Simulation summary

At the optB88-vdW level, rhombohedral niobium disulphide (R3m, rhombohedral) (using the NbSe2 cell parameters) shows a lowest q = 0 optical phonon frequency ν_opt (minus sign if imaginary) of 175.6 cm^-1.

At the r²SCAN+rVV10 level, K3PaBr6 (P21/c) shows a nearest-neighbour bond length d(Pa–Br) of 2.93 Å and a nearest-neighbour bond length d(K–Br) of 3.16 Å.

According to HSE06, a neutral Zr vacancy (12-fold site) in Zr4MoIn3 (P4/mmm) (32-atom cell) has a density of states within about 0.4 eV of the Fermi energy of 0.426 states/eV per atom.

At the r²SCAN level, cubic Zn2Si (Fm-3m, cubic) shows a cell parameter a of 5.840 Å, a crystallographic density D_x of 5.296 g/cm³ and a mean NN distance of 2.529 Å.

According to r²SCAN, orthorhombic Ba6In2Sn (Immm, orthorhombic) has a J_s of 0.013 T and a P(E_F) of 41 %.

At the r²SCAN+rVV10 level, tetragonal BaIn2Te4 (P4/nbm, tetragonal) (temp. 300 K) shows a lattice contribution to the thermal conductivity of 1.6 W/m·K, an isotopically pure lattice thermal conductivity of 1.6 W/m·K, a lattice thermal conductivity at a grain size of 100 nm of 1.1 W/m·K, a lattice thermal diffusivity of 1.5 mm²/s, a constant-volume heat capacity of 1.08 MJ/(m³ K) and a heat-capacity-weighted mean anharmonic linewidth relative to frequency (%) of 1.7.

According to r²SCAN, Sc5Pb3 on AlGaSb2(001) has an interfacial energy of -0.39 J m⁻².

At the r²SCAN with HSE06 band edges level, V on Mo's site in scheelite-type BaMoO4 (I41/a) shows a 300 K emission peak width (FWHM) for capture of a CBM electron by the 0 charge state of 0.63 eV.

At the r²SCAN level, tetragonal Ba2PdZn4Si3 (P-4m2, tetragonal) shows a 5p-projected electron count per Ba site in the occupied bands of 6.0, a centre of gravity of the occupied Ba 5p states with respect to the Fermi energy of -13.34 eV, a 4d-projected electron count per Pd site in the occupied bands of 9.6, a centre of gravity of the occupied Pd 4d states with respect to the Fermi energy of -2.86 eV, a 3d-projected electron count per Zn site in the occupied bands of 10 and a centre of gravity of the occupied Zn 3d states with respect to the Fermi energy of -7.45 eV.

At the r²SCAN level, rhombohedral Fe6Si (R-3m, rhombohedral) shows a nearest-neighbour spacing d(Fe–Fe) of 2.43 Å and a nearest-neighbour bond length d(Fe–Si) of 2.47 Å.

At the r²SCAN+rVV10 level, YRhAl5 (P4/mmm) shows a density of states within about 0.2 eV of the Fermi energy of 0.250 states/eV per atom.

At the r²SCAN+rVV10 level, CuIn2AsTe2 (I-4m2) (at 300 K) shows a lattice contribution to the thermal conductivity of 8.7 W/m·K, an isotopically pure lattice thermal conductivity of 8.8 W/m·K, a lattice thermal conductivity at a grain size of 100 nm of 4.1 W/m·K, a lattice thermal diffusivity of 6.4 mm²/s, a constant-volume heat capacity of 1.36 MJ/(m³ K) and a heat-capacity-weighted mean anharmonic linewidth relative to frequency (%) of 1.4.

At the G0W0 from r²SCAN, with spin-orbit coupling where it matters, at 300 K level, Mg2SeS (R-3m) shows a hole DOS effective mass (G0W0) of 0.99 m₀.

At the PBEsol+DMFT level, monoclinic lead cobalt tungstate (C2/m, monoclinic) shows a largest local d moment surviving at long times in the paramagnet of 2.841 μB and a max. instantaneous d moment of 2.876 μB.

According to r²SCAN, orthorhombic FeGa2Al (Pmn21, orthorhombic) has an E_f of -0.1 eV atom⁻¹.

At the r²SCAN level, cubic Ta3Zn2N (P4132, cubic) shows a Ta-site V_zz of 32.3 ×10²¹ V/m², a quadrupole asymmetry parameter for tantalum of 0.23, an absolute value of the nuclear quadrupole coupling constant of tantalum of 2479 MHz, a highest Ta NQR frequency of 528 MHz, a Zn-site V_zz of -3.06 ×10²¹ V/m² and a quadrupole asymmetry parameter for zinc of 0.00.

At the r²SCAN level, orthorhombic MgZrCo (Cmcm, orthorhombic) shows an elastic constant C11 of 147 GPa, an elastic constant C12 of 26.7 GPa, an elastic constant C13 of 57.7 GPa, an elastic constant C22 of 97.6 GPa, an elastic constant C23 of 56.2 GPa and an elastic constant C33 of 115 GPa.

In experiments on Mn2AlB2 (Cmmm), the shear modulus is 102 GPa (with 9 to 12 vol% of impurity phases, at 300 K, by resonant ultrasound spectroscopy, on a polycrystal), the Young's modulus is 243 GPa (with 9 to 12 vol% of impurity phases, at 300 K, by resonant ultrasound spectroscopy, on a polycrystal) and the Poisson's ratio is 0.19 (polycrystal, 97.2% dense, 300 K). According to r²SCAN, MAB phase manganese aluminium boride (Cmmm, orthorhombic) has a shear modulus of elasticity of 140 GPa, a modulus of elasticity of 313 GPa, a Poisson's ratio of 0.12, a crystallographic density D_x of 5.49 g/cm³, an incompressibility K of 130 GPa and a Ranganathan–Ostoja-Starzewski anisotropy index of 0.48.

At the r²SCAN+rVV10 level, monoclinic Cs2Y2PuS6 (C2/m, monoclinic) shows an elastic constant C44 of 15.9 GPa, an elastic constant C55 of 14.9 GPa, an elastic constant C66 of 27.4 GPa, an elastic constant C15 of -6.5 GPa, an elastic constant C25 of 6.3 GPa and an elastic constant C35 of -0.4 GPa.

According to r²SCAN, Mg2Hg5STe6 (Cm) has an E_f of -0.4 eV atom⁻¹.

At the r²SCAN+rVV10 level, amorphous SiCaON (32.4 at.% Si, 5.3 at.% Ca, 46.7 at.% O and 15.6 at.% N) (remark: a learned potential made the glass; this method failed its lab check; its conductivities tend to be low) shows a κ_AF at 600 K of 1.12 W/m·K.

According to SCAN+rVV10, Sn3PbO8 (Pm) (+2% biaxial strain in the (001) plane) has a median ħω of optical transitions of 6.944 eV.

According to r²SCAN, rhombohedral La6PuO12 (R-3, rhombohedral) has a distance to the convex hull of 0.0 meV atom⁻¹, an E_coh of 6.79 eV atom⁻¹, a crystallographic density D_x of 6.69 g/cm³ and a formation energy per atom including spin-orbit coupling of -3.609 eV atom⁻¹.

At the r²SCAN level, Sr2CeTa2N6 (I4/mmm) shows an incompressibility of 155 GPa.